Calculated properties

compound  symmetry  system  functional  remark  result  measured
monoclinic Rb2RuCl4F2  C2/m  -  r2SCAN+rVV10  -  Rb-site Vzz -0.68 ×10²¹ V/m²; (Vxx − Vyy)/Vzz at the Rb site 0.49; unsigned quadrupole coupling constant (QCC) of Rb 2.21 MHz; highest NQR transition frequency for Rb 1.15 MHz; Ru-site Vzz 16.5 ×10²¹ V/m²; (Vxx − Vyy)/Vzz at the Ru site 0.06  -
Sr2YBiCu2O7  Ima2  -  r2SCAN meta-GGA  -  magnetic moment 0.00 μ_B/atom  -
Pd3Tl2S2  R-3m  -  r2SCAN meta-GGA  -  ε1 at 633 nm -1.4; imaginary permittivity ε″ at 633 nm 10  -
Pb3O2(SO4)  Cmcm  -  r2SCAN+rVV10 shifted to the HSE06 gap  -  na(589 nm) 2.03; nb(589 nm) 2.05; real part of the refractive index for E ∥ c at 589 nm 2.07  -
wurtzite-derived Zn3WN4  -  start: r²SCAN  G₀W₀@r2SCAN  -  minimum direct gap from r²SCAN-based G₀W₀ 4.02 eV; offset of the smallest direct gap above the band gap in G0W0 starting from r2SCAN 0.24 eV  -
NaBiO2  C2/c  -  r2SCAN shifted to the HSE06 gap  -  calculated offset of the absorption onset above the band gap 0.70 eV; direct absorption onset at α = 10 μm⁻¹ 3.62 eV; absorption coefficient at 589 nm from direct transitions 0.075 per μm; ideal solar conversion efficiency of a 0.5 micron thick PV cell without phonon-assisted absorption 9.6 %  -
rhombohedral V6C3N  R3  -  MACE-MPA-0 (machine-learned potential)  -  minimum optical phonon frequency ω_min at the Γ point (imaginary modes negative) 185.9 1/cm  -
LaAlP2O6  R-3m  at 15 GPa  G0W0+BSE  doubtful  lowest direct exciton binding energy 1.159 eV; lowest bright exciton energy 4.680 eV; index of refraction at 589 nm (excitons included) 2.103  -
monoclinic BaB2S4  Cc  -  r2SCAN meta-GGA  -  stiffness coefficient c11 45.7 GPa; stiffness coefficient c12 24.3 GPa; stiffness coefficient c13 27.9 GPa; stiffness coefficient c22 48.7 GPa; stiffness coefficient c23 23.2 GPa; stiffness coefficient c33 86.7 GPa  -
monoclinic C7H12O10SZn  Cc  -  r2SCAN+rVV10  -  rigidity modulus 7.5 GPa; E 20.8 GPa; Poisson coefficient 0.38; volumetric mass density 2.02 g/cm³; bulk modulus 29.0 GPa; universal elastic anisotropy index 0.99  -
hexagonal PuCl3  P6_3/mmc  -  PBEsol+SOC  -  magnetic moment 1.17 μ_B/atom  -
orthorhombic Dy2Ru3Ge5  Ibam  -  r2SCAN meta-GGA  -  resistivity × MFP, worst axis 219 ×10⁻¹⁶ Ω m²  -
YCu3O4  Pm-3n  -  r2SCAN+U  -  heat of formation -1.66 eV atom⁻¹  -
orthorhombic Dy2Co2Al  Immm  -  r2SCAN meta-GGA  -  volumetric mass density 8.44 g/cm³  -
fluorite CeO2  -  -  r2SCAN meta-GGA  -  bulk modulus B 192 GPa  bulk modulus = 220 GPa (powder, high-pressure synchrotron X-ray diffraction)
MgSn2O3  Pnma  Mg on Sn's site, site 4c at 0.27 0.25 0.5, in the growth that favours it most  r2SCAN with HSE06 band edges  further charges may be stable  formation energy ΔEf with the Fermi level at the center of the bandgap 1.04 eV  -
hexagonal TiMoTe4  P-6m2  -  rVV10  -  bulk modulus B 37 GPa  -
Cd4TeSe3  Pmm2  In on Cd's site, site 1a at 0 0 0, in the growth that favours it most  r2SCAN+rVV10 with HSE06 band edges  -  charge-state +1 formation energy (EF at the VB maximum) -0.95 eV; charge-state 0 formation energy (EF at the VB maximum) 0.32 eV  -
trigonal Hf2TiSe4Te2  P3m1  strained +2.25% in shear between [11-20] and [0001]  HSE06+D3(BJ)  -  electronic density of states near the Fermi level (within about 0.2 eV) 0.164 states/eV per atom; total energy per atom referenced to zero strain 0.802 meV atom⁻¹; shear stress τ 0.479 GPa  -
Mn8N  Fm-3m  -  r2SCAN meta-GGA  -  minimum optical phonon frequency ω_min at the Γ point (imaginary modes negative) 104.8 1/cm  -
jadeite (NaAlSi2O6)  C2/c  -  diffusion Monte Carlo on cohesion (with LDA's fixed nodes, against r2SCAN)  -  DMC correction to the cohesive energy 0.06 eV atom⁻¹  -
triclinic Mg2Zn3(Br3)2(OH)8  P-1  -  r2SCAN+rVV10  -  rigidity modulus 11 GPa; E 30 GPa  -
YTiF6  Fm-3m  -1% biaxial strain in the (110) plane  HSE06 hybrid DFT  -  calculated band gap 3.03 eV  -
BaZnAsF  P4/nmm  O on F's site  r2SCAN with HSE06 band edges  -  E(0/−) - E_VBM 0.04 eV; E_CBM - E(0/−) 0.97 eV  -